First-principles data

With r²SCAN with HSE06 band edges, we obtain for Li at the Mg position in Mg$_{2}$V$_{2}$O$_{7}$ in P$\bar{1}$, No. 2 (2i site at (0.01, 0.29, 0.08), under the growth conditions most favorable for the defect) (remark: further charges may be stable) a formation energy in the +1 charge state with the Fermi level at the valence band maximum of 0.93 eV and a formation energy in the -1 charge state with the Fermi level at the valence band maximum of 3.24 eV.
With DFT (PBEsol), we obtain for Ag in C2/m, No. 12 a magnetic moment of 0.00 μB/atom.
Calculations on CaVF$_{6}$ in P$\bar{1}$, No. 2 with r²SCAN+U yield a ΔH$_{f}$ of -3.50 eV/atom.
Calculations on In$_{2}$AlAs$_{2}$N in Imm2, No. 44 with r2SCAN meta-GGA yield an atomic volume of 21.2 Å³/atom.
With r2SCAN meta-GGA, we obtain for GaAl$_{11}$ in P6/mmm, No. 191 a worst-axis resistivity scaling figure of merit ρ$_{0}$ × λ of 6.92 ×10⁻¹⁶ Ω m².
With HSE06, on the structure from r²SCAN, we obtain for CuZnTiO4 in Imma a high-frequency dielectric constant of 4.67.
Calculations on Ba$_{3}$LaZn$_{4}$ in P4/mmm, No. 123 with r2SCAN meta-GGA yield a position of the reflectivity dip of 740 nm and a reflectance R(λ$_{dip}$) of 56 %.
With r2SCAN meta-GGA, we obtain for Ca$_{3}$Mg$_{2}$In$_{4}$ in C2/m, No. 12 a Fermi-level density of states of 0.32 per eV per atom.
Calculations on Cu5Zn4Ga in P4/mmm with r2SCAN meta-GGA yield a stiffness coefficient c$_{11}$ of 138 GPa, a stiffness coefficient c$_{12}$ of 129 GPa, a stiffness coefficient c$_{13}$ of 130 GPa, a stiffness coefficient c$_{33}$ of 138 GPa, a stiffness coefficient c$_{44}$ of 89.0 GPa and a stiffness coefficient c$_{66}$ of 92.4 GPa.
Measurements on CoBe (Pm-3m) find a density of 6.307 g/cm³ (X-ray density). With r2SCAN meta-GGA, we obtain for B2 CoBe a G-modulus of 119 GPa, a Young's modulus of 299 GPa, a Poisson's ratio of 0.26, a volumetric mass density of 6.62 g/cm^3, a bulk modulus of 208 GPa and an A$_{U}$ of 0.74.
Calculations on Ba$_{2}$SrNbO$_{6}$ in C2/m, No. 12 with r2SCAN meta-GGA yield a niobium site moment of -0.03 μB.
With r²SCAN+D3(BJ), we obtain for MgS in C2/m, No. 12 an ω$_{max}$(Γ) of the simulation cell of 382.6 cm^-1.
With r²SCAN+rVV10, we obtain for Ir(001)/ZrSiO$_{4}$(100) (zircon structure) (remark: this method failed a lab check: a work of adhesion's change between two substrates) a W$_{sep}$ of 1.27 J/m2, a W$_{adh}$ (upper limit 2 × metal surface energy) of 1.27 J/m2 and a wetting angle θ of 130 degrees.
Calculations on LaAmI$_{6}$ in P$\bar{6}$, No. 174 (superlattice period 1 + 1) with HSE06 hybrid DFT (remark: doubtful) yield a computed band gap E$_{g}$ of 0.65 eV.
With r2SCAN meta-GGA, we obtain for CaCu$_{2}$GaSi in Imm2, No. 44 a Ca 3d PDOS at E$_{F}$ (states/eV/Ca atom) of 0.36, a Cu 3d PDOS at E$_{F}$ (states/eV/Cu atom) of 0.11, a Ga 4s PDOS at E$_{F}$ (states/eV/Ga atom) of 0.054, a Ga 4p PDOS at E$_{F}$ (states/eV/Ga atom) of 0.30 and a Si 3p PDOS at E$_{F}$ (states/eV/Si atom) of 0.41.
With r2SCAN meta-GGA, we obtain for BaCo12B6 in R-3m a Ba-site V$_{zz}$ of 7.26 ×10²¹ V/m², a η$_{Q}$(Ba) of 0.00, an absolute value of the nuclear quadrupole coupling constant of barium of 41.4 MHz, a highest Ba NQR frequency of 20.7 MHz, a B-site V$_{zz}$ of 0.67 ×10²¹ V/m² and a η$_{Q}$(B) of 0.44.
Calculations on MnSnO$_{4}$ in I$\bar{4}$m2, No. 119 with r²SCAN+U yield a volume magnetization μ$_{0M}$ of 0.48 T.
When unstrained LaSO (Cmce) is measured, the volume is 19.43 Å³/atom (diffraction). With PBEsol+D3(BJ), we obtain for LaSO in Cmce (-1.2% biaxial strain in the (010) plane) an atomic volume of 18.2 Å³/atom.
With r²SCAN shifted to the HSE06 gap, we obtain for Rb$_{2}$Li$_{2}$RhO$_{4}$ in C2/m, No. 12 a n(0) of 2.32, a high-frequency dielectric constant of 5.40, a static electronic birefringence of 0.727, a Δn(589 nm) of 0.832 and a direct optical absorption onset E$_{onset}$ at 1 μm⁻¹ of 1.67 eV.
With r²SCAN+rVV10, we obtain for Ag$_{3}$Br$_{2}$Cl in P3m1, No. 156 a ΔH$_{f}$ of -0.43 eV/atom.
Calculations on the (130) surface of TmAuAl2 in Cmcm with r2SCAN meta-GGA yield a WF of 3.95 eV.
Calculations on MgNi4B4 in P42/n with r2SCAN meta-GGA yield an intensity reflection coefficient at 450 nm of 49 %, an intensity reflection coefficient at 550 nm of 55 %, an intensity reflection coefficient at 633 nm of 53 % and an intensity reflection coefficient at 650 nm of 52 %.
Calculations on V4W4Cr in I4/mmm with r2SCAN meta-GGA yield an absorption cross section per particle volume (C$_{abs}$/V) for a small sphere immersed in water, 400 to 700 nm of 10 μm²/μm³ and an absorption cross section per particle volume (C$_{abs}$/V) for a small sphere immersed in water, 700 to 1350 nm of 4.3 μm²/μm³.
With PBEsol+DMFT, we obtain for WRh in Pmma a largest screened d-shell local moment in the paramagnetic phase of 0.053 μB, a max. d-shell μ$_{inst}$ of 1.274 μB and a quasiparticle mass enhancement of 1.041.